DFT results

Calculations on a film of body-centered tetragonal In (110) on monoclinic HfO₂ (111̄), fit 2 with r²SCAN+rVV10 (remark: this method failed a lab check: work of separation) yield a work of separation per unit area of 0.600 J m⁻².

With r²SCAN, we obtain for SiB6 (R-3m) an Im ε_inter at ħω = 0.5 eV of 20, an Im ε_inter at ħω = 0.75 eV of 11, an Im ε_inter at ħω = 1 eV of 11, an Im ε_inter at ħω = 1.25 eV of 11, an Im ε_inter at ħω = 1.5 eV of 7.3 and an Im ε_inter at ħω = 2 eV of 5.3.

With r²SCAN+rVV10, we obtain for I-42d CdSiAs2(110) on P-4m2 InGaP2(112) [zincblende (110)], fit 3 a work of separation per unit interface area of 1.59 J m⁻², a smallest atom-to-atom distance between the two slabs of 2.29 Å and a dipole-induced energy shift at the interface of -0.07 eV.

With r²SCAN+rVV10, we obtain for Rb3SmDy2Se6 (C2/m) a Dy–Se nearest-neighbor distance of 2.88 Å, a Sm–Se nearest-neighbor distance of 2.93 Å and a Rb–Se nearest-neighbor distance of 3.38 Å.

Calculations on Na2Cu5Si4O14 (P-1) with PBEsol+U (remark: without LO-TO splitting) yield a maximum zone-center phonon frequency (no LO-TO splitting) of 998 cm⁻¹.

Calculations on barium zirconate (I4/mcm) with r²SCAN yield an electron density-of-states effective mass of 1.5 m₀, a CB effective density of states at 300 K of 4.5e+19 cm⁻³, an energy separation between the two lowest conduction bands of 0.00 eV, an effective mass of a hole (m*h) of 2.1 m₀, a mh* (DOS) of 6.9 m₀ and a valence-band effective DOS at 300 K of 4.5e+20 cm⁻³.

Calculations on Sn₆As₂Te₃Se (C2/m) with r²SCAN+rVV10 yield an ε′(633 nm) of -22 and an ε2 at 633 nm of 49.

Calculations on AgMo3O6(PO4)2 (P21/m) with r²SCAN+U yield a ΔE_hull of 4 meV/atom and a ρ of 4.41 g/cc.

Calculations on MgYScCo₂ (I4̄m2) with r²SCAN yield a min. optical phonon freq. at Γ (imag. as negative) of 103.7 cm⁻¹.

With r²SCAN+rVV10, we obtain for C₇H₈AgN₅O₃ (P1̄) an electron density-of-states effective mass of 5.8 m₀, a CB effective density of states at 300 K of 3.5e+20 cm⁻³, an energy separation between the two lowest conduction bands of 0.06 eV, an effective mass of a hole (m*h) of 8.7 m₀, a mh* (DOS) of 12 m₀ and a valence-band effective DOS at 300 K of 1.1e+21 cm⁻³.

Calculations on KBaAs (F4̄3m) (keeping the KBaP lattice) with HSE yield a calculated band-gap energy of 1.69 eV.

Experimentally, UNi2Sn (Fm-3m) has a = 6.485 Å (diffraction). With r²SCAN, we obtain for UNi2Sn (Fm-3m) a unit-cell edge length a of 6.422 Å, a ρ of 11.89 g/cc and a mean distance to the closest neighbouring atom of 2.781 Å.

With GGA-PBEsol, we obtain for EuCu₂Al₃ (P6/mmm) (remark: doubtful) a density of states within about 0.2 eV of the Fermi energy of 1.095 states/eV per atom.

Calculations on a film of rhombohedral BaTiF₆ (112̄0) on monoclinic SrSiO₃ (101̄) with r²SCAN+rVV10 yield a work of separation per unit area of 0.547 J m⁻², a shortest nearest-neighbour distance across the interface of 2.51 Å and a dipole-induced potential shift at the interface of 0.0126 eV.

Calculations on La₃Ir (Pnma) with r²SCAN yield a one-dimensional rms displacement of La atoms at 0 K of 0.043 Å and a one-dimensional rms displacement of Ir atoms at 0 K of 0.042 Å.

With HSE, we obtain for a N substitutional on O (NO) in smithsonite (zinc carbonate) a (0/1−) acceptor level above the valence band of 2.39 eV and a (0/1−) acceptor level below the conduction band of 3.43 eV.

Calculations on PbAuO₂ (P1̄) with r²SCAN shifted to the HSE06 gap yield a calculated absorption edge offset above Eg of 0.87 eV, a direct optical absorption onset E_onset at 10 μm⁻¹ of 2.66 eV, an α_direct at λ = 589 nm of 0.93 per μm and an ideal solar cell efficiency η (thickness L = 0.5 μm, direct absorption) of 11.3 %.

Calculations on BaSr3Ni (I4mm) with r²SCAN+rVV10 yield a principal EFG component Vzz at the Ba site of -0.38 ×10²¹ V/m², a Ba quadrupolar asymmetry parameter ηQ of 0.00, a magnitude of e²qQ/h at the Ba site of 2.20 MHz, a highest zero-field quadrupole resonance frequency of the Ba nuclei of 1.10 MHz, a principal EFG component Vzz at the Ni site of 2.20 ×10²¹ V/m² and a Ni quadrupolar asymmetry parameter ηQ of 0.00.

With r²SCAN, we obtain for SmFe₂C₂ (I4/mmm) (+1.5% (100) biaxial strain) (remark: doubtful) a magnetization M of 0.94 μB/atom.

Calculations on a film of hexagonal BaAg₅ (112̄1) on B2 ErMg (110) with r²SCAN+rVV10 yield a work of separation per unit area of 1.82 J m⁻², a shortest nearest-neighbour distance across the interface of 2.68 Å and a contact potential difference Φ(BaAg₅) − Φ(ErMg) of -0.49 eV.

With r²SCAN, we obtain for La₃GaOS₅ (Pnma) (remark: without LO-TO splitting) a maximum zone-center phonon frequency (no LO-TO splitting) of 445 cm⁻¹.

Calculations on free carriers (electrons) in glauberite (sodium calcium sulfate) with HSE06 + SOC yield an absolute Seebeck coefficient S(T = 300 K) at doping level N = 1e+18 cm⁻³ of -412 μV/K, an absolute Seebeck coefficient S(T = 300 K) at doping level N = 1e+19 cm⁻³ of -221 μV/K and an absolute Seebeck coefficient S(T = 300 K) at doping level N = 1e+20 cm⁻³ of -72 μV/K.

Calculations on strontium bromate (Cc) with r²SCAN yield a Br 4p electron count per atom (filled states) of 2.4, an occupied Br 4p band centre relative to the VBM of -5.75 eV, an O 2p electron count per atom (filled states) of 4.8 and an occupied O 2p band centre relative to the VBM of -1.95 eV.

Calculations on C₂₈H₂₈N₂O₈ (P1̄) with r²SCAN+rVV10 shifted to the HSE06 gap yield a n∞ of 1.73, a high-frequency relative permittivity of 3.01, a RI at 589 nm of 1.79, a double refraction at long wavelengths of 0.350, a birefringence Δn at 589 nm of 0.416 and a reciprocal dispersive power of 18.

Calculations on IrAsS (Pca2₁) with r²SCAN yield an elastic stiffness constant C11 of 399 GPa, an elastic stiffness constant C12 of 72.4 GPa, an elastic stiffness constant C13 of 73.8 GPa, an elastic stiffness constant C22 of 403 GPa, an elastic stiffness constant C23 of 72.6 GPa and an elastic stiffness constant C33 of 401 GPa.

Calculations on Rb2Pt(OH)6 (P-3) with r²SCAN+rVV10 shifted to the HSE06 gap yield a direct optical absorption onset E_onset at 1 μm⁻¹ of 4.89 eV, a calculated absorption edge offset above Eg of 0.23 eV, a direct optical absorption onset E_onset at 10 μm⁻¹ of 6.31 eV, an α_direct at λ = 589 nm of 0.00 per μm and an ideal solar cell efficiency η (thickness L = 0.5 μm, direct absorption) of 0.0 %.

With r²SCAN and r²SCAN+rVV10, we obtain for MgZnSe₂ (Pmc2₁) a maximum Pockels coefficient r_max of 1.01 pm/V, a max. electro-optic FOM (n³r) of 12.0 pm/V and a largest n³r divided by the dielectric constant along the field of 1.48 pm/V.

Calculations on Ba₂YF₇ (Pnma) with HSE yield a calculated direct gap Eg^dir of 8.27 eV and a calculated Eg (with SOC) of 8.26 eV.

Calculations on Mg4RhPtIn2 (P-6m2) with r²SCAN yield a Pt–In nearest-neighbor distance of 2.67 Å, a Rh–In nearest-neighbor distance of 2.67 Å, a Mg–Rh nearest-neighbor distance of 2.73 Å and a Mg–Pt nearest-neighbor distance of 2.76 Å.

With r²SCAN, we obtain for Ta₃Ru₄Al (P4/mmm) a Ru–Al nearest-neighbor distance of 2.65 Å and a Ta–Ru nearest-neighbor distance of 2.67 Å.

With r²SCAN, we obtain for Zr₂Ni₂AlBi (I4̄2d) (for T = 300 K) a cubic anharmonic force as a percentage of the harmonic force at classical thermal displacements of 12, a % of heat-carrying phonon scattering from 4ph processes of 2 and a Wigner coherence term as a percentage of total κL of 2.

Calculations on neutral antisite Sc on the Al sublattice (ScAl) in Mg₃Sc₄Al (P4/mmm) (periodic cell with 32 atoms) with r²SCAN yield a density of states within about 0.4 eV of the Fermi energy of 0.981 states/eV per atom.